Computed values

formula & space group & system & method & remark & result & experiment \\
\hline
TiN(100) (Fm$\bar{3}$m)/AlP(110) (F$\bar{4}$3m) junction & - & - & r2SCAN+rVV10 & this method failed a lab check: work of separation & W$_{sep}$ 0.738 J m⁻² & - \\
CrVO$_4$ (chromium(III) vanadate) & P2/c, monoclinic & - & r2SCAN+U & - & formation energy from the elements -2.32 eV per atom & - \\
K$_2$Cu$_2$MnCl$_6$ & C2/m, monoclinic & - & r2SCAN+U+rVV10 & - & critical temperature for antiferromagnetic order 3.9 K; magnetic ordering temperature in the mean-field approximation 9.8 K; Curie-Weiss temperature θ$_{CW}$ -15 K & - \\
TiZn$_3$Ga$_3$ & R$\bar{3}$m, rhombohedral & - & DFT-r2SCAN & - & formation energy from the elements -0.22 eV per atom & - \\
AgCd$_2$AlO$_4$ & I$\bar{4}$2m, tetragonal & Mg atom occupying an Al lattice site ($\mathrm{Mg_{Al}}$), in equilibrium with the host's decomposition products & r2SCAN with HSE06 band edges & further charges may be stable & defect formation energy at mid-gap 1.95 eV & - \\
fluorite-type platinum dialuminide & Fm$\bar{3}$m, cubic & - & MACE-MPA-0 (machine-learned potential) & - & cell volume per atom 17.4 Å3/atom & volume = 17.20 Å³/atom (diffraction) \\
GaAsSiO & P4/nmm & - & DFT-PBEsol & - & lowest zone-centre optic mode frequency (negative when imaginary) -236.5 cm⁻¹ & - \\
Na3WF8 & C2/c & - & r2SCAN+U & - & effective electron mass in the b direction 5.1 m₀; electron effective mass along a direction 14° from [001] 18 m₀ & - \\
TiRu2O6 & P42/mnm & - & r2SCAN+U & - & shear modulus of elasticity 104 GPa; Young modulus 275 GPa & - \\
1T-stannic sulfide & - & Sb atom occupying a Sn lattice site ($\mathrm{Sb_{Sn}}$) & r2SCAN+rVV10 with HSE06 band edges & - & ZPL position for hole capture by a center of charge 0 1.53 eV; relaxation energy for hole capture in charge state 0 0.39 eV; average phonon energy for hole capture in charge state 0 32 meV; lower limit of the Huang-Rhys parameter for hole capture at q = 0 12.1; classical hole capture barrier from the configuration coordinate diagram (initial charge 0) 0.82 eV; emission peak energy for radiative hole capture in charge state 0 1.13 eV & - \\
TaSe$_3$ (tantalum triselenide) & P2$_1$/m, monoclinic & evaluated at temperature T = 600 K & r2SCAN+rVV10 & - & phonon frequency below which 50% of the heat is carried for a grain size of 100 nm 47 cm⁻¹; phonon frequency below which 90% of the heat is carried for a grain size of 100 nm 155 cm⁻¹ & - \\
Tutton salt Rb$_2$Mn(SeO$_4$)$_2$·6H$_2$O & - & - & r2SCAN+U shifted to the HSE06 gap & - & long-wavelength index of refraction 1.55; clamped-ion dielectric permittivity ε(∞) 2.39; n at 589 nm 1.56; Δn(λ → ∞) 0.010; birefringence (λ = 589 nm) 0.010; Abbe value 60 & size of the birefringence = 0.0164 (monoclinic Tutton's salt, single crystal, at 589 nm) \\
ScSe$_2$S & Cmcm, orthorhombic & - & r2SCAN+rVV10 & - & n(Sc 3d) per atom summed over filled states 1.7; n(Se 4p) per atom summed over filled states 4.2; n(S 3p) per atom summed over filled states 4.8; occupied S 3p band centre relative to E$_F$ -3.19 eV & - \\
beta-hafnium molybdate & - & Nb atom occupying a Mo lattice site ($\mathrm{Nb_{Mo}}$) & r2SCAN with HSE06 band edges & further charges may be stable & (1+/2+) charge transition level above the VBM 1.06 eV; (1+/2+) charge transition level below the CBM 3.31 eV; (1−/1+) charge transition level above the VBM 1.43 eV; (1−/1+) charge transition level below the CBM 2.95 eV & - \\
L12 trinickel silicide & - & neutral vacant Ni site ($\mathrm{Va_{Ni}}$), in the nickel-rich limit & DFT-r2SCAN & - & energy of formation 1.55 eV & - \\
Sr2Pt2Au & Immm & - & DFT-r2SCAN & - & orbital-resolved DOS at E$_F$ for Sr 4d (eV⁻¹ per Sr atom) 0.22; orbital-resolved DOS at E$_F$ for Pt 5d (eV⁻¹ per Pt atom) 0.24; orbital-resolved DOS at E$_F$ for Au 5d (eV⁻¹ per Au atom) 0.10 & - \\
RbPuGe$_2$Cl$_8$ & P$\bar{1}$, triclinic & - & r2SCAN+U & - & volume magnetization μ$_{0M}$ 0.15 T & - \\
V$_5$W(PO$_4$)$_6$ & P1, triclinic & - & DFT-HSE06 & - & magnitude of the largest V magnetic moment within atomic spheres 2.31 μB; magnitude of the largest W magnetic moment within atomic spheres 0.41 μB & - \\
Ge$_8$SbTe & Cmc2$_1$, orthorhombic & - & r2SCAN+D4 & - & total magnetic moment per atom 0.00 μ_B/atom & - \\
Ni$_{12}$Ga$_3$As & P4/mmm, tetragonal & - & DFT-r2SCAN & - & total magnetic moment per atom 0.00 μ_B/atom & - \\
RbNaCuBr$_4$ & P$\bar{1}$, triclinic & - & DFT-HSE06 & - & theoretical electronic band gap 1.81 eV & - \\
SrCaNi$_8$Sn$_4$ & I422, tetragonal & - & r2SCAN-L & - & cell volume per atom 16.8 Å3/atom & - \\
Cu$_2$RhF$_6$ & Pnnm, orthorhombic & - & DFT-r2SCAN & without LO-TO splitting & top zone-centre optical mode 503 cm⁻¹ & - \\
La$_3$NiInS$_7$ & P6$_3$, hexagonal & (10$\bar{1}$0) surface plane, terminated by half a plane of Ni over S & DFT-r2SCAN & - & position of filled surface states above the valence band edge 0.14 eV; energy separation of unfilled surface states below the conduction-band bottom 0.55 eV; average surface stress (f$_{xx}$ + f$_{yy}$)/2 (positive in tension) -0.3 N/m & - \\